Computed values

the barium uranium manganese oxide Ba2UMnO6 (No. 225) was studied in MACE-MPA-0 (machine-learned potential), where its V/N equals 15.8 Å³/atom.
Within r2SCAN+rVV10, HoSI (No. 59) (temperature: 300 K) is found to have an a-axis lattice thermal conductivity of 3.8 W/m·K, a κL along b of 3.1 W/m·K and a lattice thermal conductivity along [001] of 0.46 W/m·K.
Within r2SCAN meta-GGA, D023 TiAl3 (I4/mmm) is found to have an unscreened free-carrier plasma energy ħω_p of 3.94 eV, a minimum unscreened ħω_p over polarizations of 3.13 eV, a lowest-energy plasmon of 16.67 eV, a percentage of solar radiation absorbed by an opaque slab of 44 %, a daylight transmission at 10 nm thickness of 16 % and a width of the hyperbolic frequency range of 0.00 eV.
Within r2SCAN meta-GGA, YbPd2SiP (I4mm) is found to have a C_abs/V of a small sphere in water (400–700 nm) of 20 μm²/μm³ and a C_abs/V of a small sphere in water (700–1350 nm) of 7.8 μm²/μm³.
Within r2SCAN meta-GGA, Zr2FeCoIr2Al2 (P-4m2) is found to have a G of 102 GPa, a Young modulus of 261 GPa, a Poisson's ratio of 0.28, a ρ_calc of 10.2 g/cm3, a K of 197 GPa and a universal elastic anisotropy index of 0.06.
the magnesium molybdenum oxide MgMo2O4 (No. 227) was studied in PBEsol+U (remark: without LO-TO splitting), where its highest optical phonon frequency at Γ equals 603 cm-1.
HfS3 (hafnium trisulfide) (No. 63) was studied in r2SCAN with spin–orbit coupling (remark: The undoped crystal's own electrons and holes change the coefficient by 10 μV/K or more up to 10¹⁸ per cm³ at 900 K, and the second set's often at heavier doping and lower temperature too. Those values hang on the gap, and on giving electrons and holes the same relaxation time. r2SCAN usually makes a gap too narrow. HSE06 gives these bands a gap of 1.79 eV), where its intrinsic Saa(900 K) equals -537 μV/K, its Sb (undoped, 900 K) equals 86 μV/K, its intrinsic Scc(600 K) equals -571 μV/K and its intrinsic Scc(900 K) equals -347 μV/K.
Within r2SCAN meta-GGA, the Zr-Fe-Co compound Zr6FeCo5 (No. 65) is found to have a worst-axis ρ0λ of 14.3 ×10⁻¹⁶ Ω m² and a spin polarization of the current of 36 %.
Within HSE06 hybrid DFT, Ba5Ru2O9Cl2 (P63/mmc) is found to have a calculated E_gap of 2.82 eV.
Within r2SCAN meta-GGA, the Fe-Co compound Fe3Co (No. 74) is found to have a reflection dip wavelength λ_dip of 420 nm and a reflectance at the dip of 50 %.
the Ca-Co-Ir compound Ca2CoIr2 (No. 71) was studied in r2SCAN meta-GGA, where its B0 equals 104 GPa.
Within r2SCAN meta-GGA, the Ti-Mn-Au compound Ti5Mn4Au (No. 123) is found to have a V/N of 14.2 Å³/atom.
ZrNiGe half-Heusler was studied in r2SCAN with spin–orbit coupling (remark: The undoped crystal's own electrons and holes change the coefficient by 10 μV/K or more up to 10¹⁸ per cm³ at 600 K and up to 10¹⁹ at 900 K, and the second set's often at heavier doping and lower temperature too. Those values, of which some even have their sign reversed, hang on the gap, and on giving electrons and holes the same relaxation time. HSE06 gives these bands a gap of 0.82 eV), where its intrinsic carrier conc. (T = 600 K) equals 1.1e+17 cm^-3 and its intrinsic carrier conc. (T = 900 K) equals 2.8e+18 cm^-3.
the W-Ru-Ir compound WRuIr2 (No. 123) (using the WRuNi2 cell parameters) was studied in r2SCAN meta-GGA, where its ρ(300 K) equals 5.5 μΩ-cm.
Within r2SCAN meta-GGA, the barium chromium sulfide BaCr4S7 (No. 14) is found to have a hole effective mass at 2° from the c axis of 1.3 m0, a hole effective mass along the b axis of 4.8 m0 and a hole effective mass mh* at 2° from the (100) normal of 5.6 m0.
the Nb-Ir compound Nb5Ir7 (No. 25) was studied in r2SCAN meta-GGA, where its V/N equals 15.6 Å³/atom.
C16H14Cl2O2 (No. 2) was studied in r2SCAN+rVV10, where its formation energy equals -0.14 eV/atom.
Within rev-vdW-DF2, ZrTaSeTe3 (No. 156) is found to have a density of electronic states g(E) within roughly 0.4 eV on either side of the Fermi level of 0.466 states/eV per atom.
Within r2SCAN meta-GGA, the Mg-Ni-Sn compound Mg3Ni2Sn2 (No. 166) is found to have a real part of the relative permittivity at 633 nm of 0.28 and a dielectric loss factor ε″ at 633 nm wavelength of 21.
the Ti-Ta-Ni-Al compound Ti2TaNi2Al5 (No. 127) was studied in r2SCAN meta-GGA, where its Ti 3d PDOS at EF (states/eV/Ti atom) equals 1.37, its Ta 5d PDOS at EF (states/eV/Ta atom) equals 0.86, its Ni 3d PDOS at EF (states/eV/Ni atom) equals 0.58 and its Al 3p PDOS at EF (states/eV/Al atom) equals 0.24.
double perovskite Ba2ScTaO6 (No. 225) was studied in DD-RSH-CAM, where its calculated minimum vertical band gap equals 5.940 eV. Measurements on it find a band gap of 4.66 eV (powder, diffuse reflectance).
Within DD-r2SCANH, the calcium scandium selenide CaSc2Se4 (No. 97) is found to have a calculated minimum vertical band gap of 2.574 eV.
Within r2SCAN+rVV10, Sr4OBr6 (No. 186) (temperature: 600 K) is found to have a κL along a in a single 100 nm grain of 0.50 W/m·K, an intragrain lattice thermal conductivity along b for a grain size of 100 nm of 0.50 W/m·K and a lattice thermal conductivity along the c axis within a single 100 nm grain of 0.49 W/m·K.
Within r2SCAN meta-GGA, WIr5Ga4 (P4/mmm) is found to have a formation energy of -0.40 eV/atom.